{"formula": "PtTeI2", "sg": "P21/m", "xc": "HSE", "calculated minimum direct band gap [eV]": 0.92}
{"formula": "Ti3PtN", "sg": "Imma", "xc": "r²SCAN", "formation energy per atom [eV/atom]": -1.36}
{"formula": "ordered HgGeAs0.5P1.5", "sg": "C2", "xc": "r²SCAN+rVV10", "calculated band gap Eg [eV]": 0.16}
{"formula": "InSb(110) on tetragonal BaTiO3(110)", "xc": "r²SCAN+rVV10 with HSE06 band edges", "valence band offset Ev(InSb) − Ev(BaTiO3) [eV]": 2.98, "conduction band offset Ec(InSb) − Ec(BaTiO3) [eV]": -0.212}
{"formula": "barium strontium silver oxide (Ba2SrAg3O6)", "sg": "P4/mmm", "xc": "r²SCAN", "wavelength at the reflectance minimum [nm]": 560, "reflectivity at the bottom of the spectral dip [%]": 11}
{"formula": "strontium palladium gold antimonide (Sr2PdAuSb2)", "sg": "P-6m2", "xc": "r²SCAN+rVV10", "calculated band gap Eg [eV]": 0.00}
{"formula": "lithium thorium arsenide (Li2ThAs2)", "sg": "P-3m1", "xc": "r²SCAN+rVV10", "magnetization M [μB per atom]": 0.00}
{"formula": "intermetallic Gd3Al2", "sg": "P42/mnm", "xc": "r²SCAN", "rigidity modulus [GPa]": 38.5, "tensile modulus [GPa]": 94.9, "negative ratio of transverse to axial strain": 0.23, "density [g/cc]": 6.58, "bulk modulus −V(∂P/∂V) [GPa]": 59.2, "elastic anisotropy (universal index)": 0.12, "lab value": "Gd3Al2 (phase not stated): density 6.549 g/cm³ (X-ray density)"}
{"formula": "intermetallic MoAu5", "sg": "P2/m", "xc": "GGA-PBEsol", "magnetization M [μB per atom]": 0.00}
{"formula": "antiperovskite Ca3PbO", "xc": "r²SCAN", "K/μ": 1.15, "longitudinal elastic wave velocity (vl) [km/s]": 4.98, "transverse speed of sound [km/s]": 3.16, "average speed of sound [km/s]": 3.48, "ΘD [K]": 366, "lower limit of lattice thermal conductivity [W m⁻¹ K⁻¹]": 0.79}
{"formula": "wollastonite (CaSiO3)", "sg": "P-1", "case": "O vacancy, site 2i at 0.24 0.63 0.52", "xc": "r²SCAN with HSE06 band edges", "no-phonon line energy for hole trapping by the defect in charge state +1 [eV]": 3.59, "classical hole capture barrier (q = +1) [eV]": 0.00}
{"formula": "vanadium dioxide fluoride", "sg": "Cc", "xc": "the study of doping limits (r²SCAN, against HSE06's band edges)", "p-type doping limit relative to the valence band maximum [eV]": 2.38, "n-type Fermi-level pinning position below the conduction band edge [eV]": 0.15, "lower of the n-type and p-type doping limits [eV]": 0.15}
{"formula": "CsYSe2", "sg": "P-3m1", "xc": "PET-OMat-S (machine-learned potential)", "formation energy per atom [eV/atom]": -1.71}
{"formula": "intermetallic NiRhPtZn", "sg": "F-43m", "xc": "r²SCAN", "magnetization M [μB per atom]": 0.48}
{"formula": "lithium magnesium silicide (Li14MgSi4)", "sg": "I-42d", "xc": "r²SCAN + spin-orbit coupling", "hole-band spin splitting [meV]": 0.00, "CB spin splitting [meV]": 0.00}
{"formula": "yttrium gallium sulfide (YGaS3)", "sg": "Ama2", "case": "Ni_Ga", "xc": "r²SCAN+rVV10 with HSE06 band edges", "ZPL energy for electron capture by the 0 charge state [eV]": 1.71, "Franck–Condon shift for electron capture at charge 0 [eV]": 0.52, "mean phonon energy of the q → q − 1 electron-capture transition with q = 0 [meV]": 35, "HR factor S, lower limit (e⁻ capture, charge state 0)": 14.9, "configuration-coordinate crossing-point barrier for electron capture by the 0 charge state [eV]": 0.69, "photoluminescence peak energy for radiative recombination of a conduction-band electron with the defect in charge state 0 [eV]": 1.19}
{"formula": "TiTaSi2Sb2", "sg": "P4mm", "xc": "r²SCAN", "formation energy per atom [eV/atom]": -0.41}
{"formula": "Ti(0001) deposited on ThO2(110)", "xc": "r²SCAN+rVV10", "remark": "this method failed a lab check: a work of adhesion's change between two substrates", "W_sep [J m-2]": 1.87, "adhesion energy Wad (capped at twice the metal's surface energy) [J m-2]": 1.87, "wetting angle [°]": 103}
{"formula": "strontium nickel copper germanide (Sr2Ni3CuGe4)", "sg": "P-4m2", "xc": "r²SCAN", "calculated band gap Eg [eV]": 0.00}
{"formula": "NaCr(SeO3)2", "sg": "P3", "xc": "r²SCAN+U", "largest site-resolved magnetic moment [μB]": 2.44, "magnetization [T]": 0.00, "energy change from FM to the most stable non-FM ordering [meV per magnetic atom]": -3.7}
{"formula": "lanthanum copper oxide (La4CuO7)", "sg": "C2/m", "xc": "r²SCAN", "copper electric field gradient (Vzz) [×10²¹ V/m²]": -3.27, "electric field gradient asymmetry η at the copper nucleus": 0.89, "Cu NQCC (absolute value) [MHz]": 17.4, "highest pure quadrupole resonance frequency of copper [MHz]": 9.77}
{"formula": "SrO2", "sg": "I4/mmm", "xc": "r²SCANh", "magnetization M [μB per atom]": 0.00}
{"formula": "ordered Mg0.5Zn0.5Se", "sg": "I-42d", "case": "Se_Zn", "xc": "r²SCAN+rVV10 with HSE06 band edges", "remark": "further charges may be stable", "double donor level (+2/+1) above Ev [eV]": 0.33, "double donor level (+2/+1) below Ec [eV]": 2.73, "donor level (+1/0) above Ev [eV]": 0.77, "donor level (+1/0) below Ec [eV]": 2.29, "transition level (0/−2) above Ev [eV]": 2.04, "transition level (0/−2) below Ec [eV]": 1.02}
{"formula": "strontium zincate", "sg": "Pnma", "xc": "r²SCAN", "average volume per atom [Å^3/atom]": 13.8, "lab value": "volume 13.90 Å³/atom (diffraction)"}